Calculated properties

DFT-r2SCAN run on InAsO4·H2O (P-1, #2), T/K = 300 finished: ω at 50% κph accumulation = 53 1/cm
DFT-HSE06 run on zinc-blende ZnTe(110)/tetragonal AgInSe2(110) (remark: not checked against measurements) finished: VBO (ZnTe relative to AgInSe2) = 0.43 eV, CBO (ZnTe relative to AgInSe2) = 1.58 eV
PET-OMat-S (machine-learned potential) run on Ti2HfSi3 (C2/c, #15) (remark: without LO-TO splitting) finished: highest Γ-point phonon frequency = 450 1/cm
r²SCAN+rVV10 run on SnZrNiS3 (Cmcm, #63) finished: DOS at EF with SOC = 0.06 per eV per atom
r²SCAN+rVV10 run on EuKCs2Cl6 (Fm-3m, #225) finished: Eu–Cl nearest-neighbor distance = 2.66 angstrom, K–Cl nearest-neighbor distance = 2.92 angstrom, Cs–Cl nearest-neighbor distance = 3.95 angstrom
DFT-r2SCAN run on BaCaSn6 (P-6m2) finished: bulk modulus = 35 GPa
r²SCAN+rVV10 run on BiInBa2Sb (P2_1/m, #11) finished: unscreened free-electron (Drude) plasma energy = 2.55 eV, unscreened plasma energy (minimum over polarisation directions) = 0.65 eV, lowest-energy plasmon = 9.96 eV, total solar absorptance of an opaque surface = 59 %, fraction of daylight transmitted by a 10-nm-thick film = 35 %, width of the hyperbolic region = 0.87 eV
DFT-r2SCAN run on PdRuHf2 (Fm-3m, #225) finished: Fermi-level DOS projected onto Hf 5d orbitals (per eV per Hf atom) = 0.79, Fermi-level DOS projected onto Ru 4d orbitals (per eV per Ru atom) = 0.33, Fermi-level DOS projected onto Pd 4d orbitals (per eV per Pd atom) = 0.39
DFT-PBEsol run on GaMnF6 (R-3, #148) finished: frequency of the lowest Γ-point optical mode (negative values denote imaginary frequencies) = -160.9 1/cm
DFT-PBEsol run on Bi4Ba10O3 (I4/mmm, #139), In-for-Bi substitution (In_Bi) (9-fold site), 1 in every 8 substituted finished: electronic DOS in a window of about ±0.4 eV centered on the Fermi energy = 0.430 states/eV per atom
r²SCAN with HSE06 band edges run on alpha-BaHfP2O8, N-for-O substitution (N_O), Wyckoff 8j, (x, y, z) = (0.03, 0.26, 0.31), defect E_f minimized over growth conditions finished: formation energy (charge 0, Fermi level at VBM) = 2.44 eV, formation energy (charge -1, Fermi level at VBM) = 4.95 eV
BLYP run on AlSrSiP3 (P2_1, #4) finished: me* = 0.74 m_e
r²SCAN+rVV10 run on Ni5SiS2 (I4/mmm, #139) finished: DOS at EF = 0.40 per eV per atom
DFT-HSE06 run on AgCd2AlTe4 (I-42m), Al vacancy finished: (3+/2+) thermodynamic transition level above the valence band edge = 0.02 eV, (3+/2+) thermodynamic transition level below the conduction band edge = 1.81 eV, (0/2−) thermodynamic transition level above the valence band edge = 0.91 eV, (0/2−) thermodynamic transition level below the conduction band edge = 0.92 eV, (2−/3−) thermodynamic transition level above the valence band edge = 1.23 eV, (2−/3−) thermodynamic transition level below the conduction band edge = 0.60 eV
r²SCAN+rVV10 shifted to the HSE06 gap run on PtAg2I6 (P-31m, #162) finished: calculated optical absorption onset relative to Eg = 0.16 eV, direct absorption edge (α = 10 μm⁻¹) = 1.72 eV, α at 589 nm (direct transitions only) = 11 per μm, theoretical maximum power conversion efficiency of a 0.5 μm thick solar cell from direct absorption = 28.6 %
DFT-r2SCAN run on Ru6VNb5 (Immm, #71) finished: modulus of rigidity (G) = 87.7 GPa, elastic modulus = 235 GPa, Poisson's ratio = 0.34, D_calc = 10.1 g/cm^3, modulus of hydrostatic compression = 250 GPa, elastic anisotropy (universal index) = 0.16
DFT-HSE06 run on SnPbPd2Sc2Li2 (P-4m2, #115) finished: calculated minimum direct energy gap = 0.67 eV, calculated Eg (with SOC) = 0.53 eV, calculated lowest direct energy gap with spin–orbit effects = 0.64 eV
DFT-PBEsol run on NaGeBiTe3 (P3m1, #156), neutral interstitial Ge (Ge_i), 24-atom cell, μi = μi(pure element) (remark: doubtful) finished: formation energy E_f = 2.22 eV
r²SCAN+rVV10 run on C5H6ClN3O (Pnma, #62) finished: energy above the hull (EAH) = 288 meV atom⁻¹, cohesive energy = 4.64 eV atom⁻¹, D_calc = 1.61 g/cm^3
r²SCAN with HSE06 band edges run on Si5O(PO4)6 (silicon oxide phosphate) (R-3, #148), H at an interstitial site (H_i) finished: (+/−) thermodynamic transition level above the valence band edge = 4.33 eV, (+/−) thermodynamic transition level below the conduction band edge = 3.51 eV
DFT-r2SCAN run on Zn2Cu7Sc3 (R-3m, #166) finished: width of the hyperbolic region = 0.00 eV, mean ε2 over 800–2500 nm (interband only, no Drude term) = 42
DFT-r2SCAN run on Li2B6O9F2 (Cc, #9) finished: ratio of bulk modulus to shear modulus = 2.01, compressional wave velocity = 5.46 km/s, shear sound velocity = 2.99 km/s, average speed of sound = 3.33 km/s, TD = 456 K, κ_min = 1.3 W/(m·K)
r²SCAN+rVV10 run on C10H12N2 (Cc, #9) finished: me* = 5.50 m_e
DFT-PBEsol run on YNbO4 (yttrium orthoniobate) (P2/c, #13), at p = 5 GPa finished: volume per atom = 11.7 Å3/atom [experiment: YNbO4 (C2/c) at ambient pressure: volume 12.36 Å³/atom (diffraction)]
DFT-r2SCAN run on ordered Ga0.5Al0.5O (R-3m, #166) finished: imaginary part of the dielectric constant due to interband transitions at 0.5 eV = 12, imaginary part of the dielectric constant due to interband transitions at 0.75 eV = 8.5, imaginary part of the dielectric constant due to interband transitions at 1 eV = 7.4, imaginary part of the dielectric constant due to interband transitions at 1.25 eV = 7.1, imaginary part of the dielectric constant due to interband transitions at 1.5 eV = 7.6, imaginary part of the dielectric constant due to interband transitions at 2 eV = 11
DFT-r2SCAN run on Sc4CO (Imma, #74) finished: wavelength of the dip in reflectivity = 460 nm, R_min at the reflectivity dip = 28 %
DFT-r2SCAN run on SnPd4Te (Cmcm, #63) finished: Fermi-level DOS projected onto Pd 4d orbitals (per eV per Pd atom) = 0.22, Fermi-level DOS projected onto Sn 5s orbitals (per eV per Sn atom) = 0.054, Fermi-level DOS projected onto Sn 5p orbitals (per eV per Sn atom) = 0.31, Fermi-level DOS projected onto Te 5s orbitals (per eV per Te atom) = 0.071, Fermi-level DOS projected onto Te 5p orbitals (per eV per Te atom) = 0.37
DFT-r2SCAN run on CuY2La (P4/mmm, #123) finished: Cu 3d orbital occupancy per atom = 9.7, Cu 3d-band center vs. EF (occupied states) = -3.22 eV
DFT-r2SCAN run on elpasolite-type N2H8NaGaF6 finished: volume per atom = 8.4 Å3/atom
r²SCAN+rVV10 run on ordered Ba0.5Sr0.5AuBi (P-3m1, #164) finished: optical absorption per unit volume of a small spherical particle in water between 400 and 700 nm = 15 μm²/μm³, optical absorption per unit volume of a small spherical particle in water between 700 and 1350 nm = 2.5 μm²/μm³
DFT-r2SCAN run on Pd2NpSi2 (I4/mmm, #139) finished: formation enthalpy = -0.84 eV atom⁻¹
DFT-r2SCAN run on PdBaO3 (P6_3mc, #186) (remark: without LO-TO splitting) finished: highest Γ-point phonon frequency = 605 1/cm